DFT results

crystal & space group & observed & theory & result \\
\hline
CsScP$_2$S$_7$ & C2, #5 & - & r²SCAN+rVV10 & quadrupole coupling size (Sc) 5.04 MHz; highest NQR line (Sc) 1.03 MHz; field gradient Vzz (P) 3.34 ×10²¹ V/m²; field gradient's asymmetry (P) 0.17 \\
CuFeO$_2$ & Pca2$_1$, #29 & CuFeO2 (delafosite, R-3m): ordered moment 4.4 μB (for Fe); CuFeO2 (delafossite, rhombohedral, R-3m): saturation moment per atom 1.25 μB (powder, in a saturating field, 8 K, pulsed-field magnetization) & r²SCAN+U & largest atomic moment 3.67 μB; magnetisation 0.00 T; lead of parallel spins over the best other order -174 meV per magnetic atom \\